Computed values

[DFT (r2SCAN)] C15 ZrNi2: volume per atom = 14 Å^3/atom [lab value: volume 13.84 Å³/atom (diffraction)]
[PBEsol] ZrO2: monoclinic ZrO2 with 1 N and 3 H added, and 2 O removed, in charge state +2, structure cf0095: E − E_initial = -0.63 eV
[DFT (r2SCAN)] zinc-blende gallium phosphide (remark: doubtful: it includes the strain energy of another functional's geometry): heat of formation = -0.5 eV atom⁻¹ [lab value: formation enthalpy -102 kJ/mol (cubic)]
[hybrid DFT (HSE06)] HfS2 in P63mc: calculated smallest direct gap = 2.81 eV
[DFT (r2SCAN)] rhombohedral N2 Sn1 Zr1 in R3m: mh* along the heaviest direction = 2.43 m_e, splitting between the top two valence bands at the VBM = 1.31 eV, minimum CB to CB+1 separation ΔE_min around the CBM = 2.07 eV, smallest energy separation to the next band among states near the valence band maximum = 0.90 eV
[DFT (r2SCAN)] YBr4O(ClO2) in Pc: heat of formation = -0.9 eV atom⁻¹
[DFT (r2SCAN)] monoclinic Cl24 Cu5 Ga5 Hg2 in P2, spin-paired calculation: volume per atom = 26 Å^3/atom
[DFT-PBEsol] rock-salt NaF in Fm-3m, +0.5% biaxial strain in the (001) plane: calculated lowest direct band-gap energy E_dir = 6.077 eV [lab value: unstrained NaF (NaCl structure, Fm-3m): band gap 11.6 eV]
[DFT (r2SCAN)] rhombohedral Ba1 Si8 in R-3m: heat of formation = -0.1 eV atom⁻¹
[linear response in PBEsol] Cu3Au-type Zr3In: electron-phonon mass enhancement parameter λ = 0.39
[DFT (r2SCAN)] YAB (YAB): electronic part of the relative permittivity at the r²SCAN level = 3.08
[r2SCAN+rVV10] Zn(SeCN)2 in I-4: ρ = 3.28 g/cc, energy above the convex hull of competing phases = 370 meV per atom, cohesive energy of the solid = 4.46 eV atom⁻¹
[r2SCAN+rVV10] Cs4UO5 in I4: shear modulus = 14 GPa, Young's modulus E = 36 GPa
[PBEsol, fully quasi-harmonic] hexagonal C2 Mo1 Zr1 in P63/mmc: PBEsol orientation-averaged coefficient of linear thermal expansion α at room temperature in the full quasiharmonic approximation = 4.4 ×10⁻⁶ K⁻¹
[r2SCAN, of the electrons alone, at long wavelengths] TaO2F in Cc: refractive index = 1.989, birefringence Δn = 0.353
[DFT-PBE] CaAgAs in P4/nmm: heat of formation = -0.7 eV atom⁻¹
[DFT-PBEsol] chalcopyrite CuGaTe2 in I-42d: hole conductivity effective mass (directional harmonic mean) = 0.092 m_e, shear modulus (VRH average) = 26.59 GPa, E_VRH = 68.88 GPa, second-order elastic constant C11 = 79.32 GPa, second-order elastic constant C12 = 45.02 GPa [lab value: Young's modulus 60.4 GPa (chalcopyrite, ultrasound); CuGaTe2 (I-42d): hole mass 0.65 m_e (powder, doped, 300 K, density-of-states mass from measured Seebeck and Hall data)]
[DFT-PBEsol] hexagonal molybdenum mononitride in P63/mmc: volume per atom = 12 Å^3/atom [lab value: MoN (P63mc): volume 10.01 Å³/atom (diffraction)]
[r2SCAN+U] orthorhombic Cl4 K1 Mn1 in Aea2: volume per atom = 31 Å^3/atom
[hybrid DFT (HSE06)] cubic aluminum carbide in Fd-3m: calculated band gap = 1.9 eV [lab value: Al4C3 (R-3m): band gap 3.0 eV (approximate value)]
[r2SCAN+D4] tetragonal H4 V2 Zr1 in I41/a: ρ = 5.69 g/cc, energy above the convex hull of competing phases = 37 meV per atom, DOS at the Fermi level = 0.46 per eV per atom
[MEAM (force field)] β-PdCu, under uniaxial strain of +2% in the [110] direction, other dimensions fixed: min. optical phonon freq. at Γ (imag. as negative) = 156.7 1/cm
[DFT (r2SCAN)] Ti5ZnSb3 in P63/mcm: heat of formation = -0.6 eV atom⁻¹
[DFT (r2SCAN)] BaMoO4 in I41/amd: volume per atom = 19 Å^3/atom [lab value: BaMoO4 (I41/a): volume 16.67 Å³/atom (298 K, diffraction)]